{"formula": "Ca4As7Ir8 (P21/m, Z = 2, diffraction)", "source": "measured", "unit cell volume [Å³]": 704.8}
{"formula": "LaTlPd (P-62m, Z = 3)", "source": "measured", "unit cell volume [Å³]": 216.2}